Simulation summary

| Formula | Space group | System | Theory | Volume [A^3/atom] | expt. |
|---|---|---|---|---|---|
| D022 titanium trialuminide | I4/mmm | -0.75% isotropic strain within the (001) plane | SevenNet-l3i5 (machine-learned potential) | 16 | - |
| Mg3 S1 Se5 Zn3 | Cm | 2:2 superlattice | r²SCAN | 24 | - |
| double perovskite Sr2CaIrO6 | - | - | r²SCAN | 14 | - |
| B1 niobium(IV) carbide | - | at 5 GPa | GGA-PBEsol | 11 | NbC (Fm-3m) at ambient pressure: volume = 11.16 Å³/atom (diffraction) |
| Cu1 Si1 Ti2 | Cmcm | - | r²SCAN | 15 | - |
| β-LiAsSe2 | - | - | r²SCAN | 23 | volume = 21.74 Å³/atom (100 K, diffraction) |
| Al1 Li1 O6 Si2 | Aea2 | - | r²SCAN | 13 | Al1 Li1 O6 Si2 (C2/c): volume = 9.72 Å³/atom (diffraction) |
| C6 Y1 | Pm-3m | - | PET-OMat-S (machine-learned potential) | 9 | - |
| Ca2MgCdS4 | R-3m | - | r2SCAN+rVV10 | 21 | - |
| Li2SrPb | Fm-3m | - | r2SCAN+rVV10 | 23 | - |
| Co1 F5 Li3 | P-1 | - | r2SCAN+U | 10 | - |
| Cu3 K1 S2 | P-3m1 | - | HSEsol | 23 | Cu3 K1 S2 (C2/m): volume = 18.23 Å³/atom (diffraction) |
| SnBi2 | P-3m1 | - | r²SCAN | 38 | - |
| Ac4Pd5Bi | R-3m | - | GGA-PBE | 27 | - |
| Cu2 Mo1 Ti1 | P4mm | - | LDA | 13 | - |
| Ga1 Si1 V6 | Pm-3 | +1.5% isotropic strain within the (001) plane | MACE-MPA-0 (machine-learned potential) | 13 | - |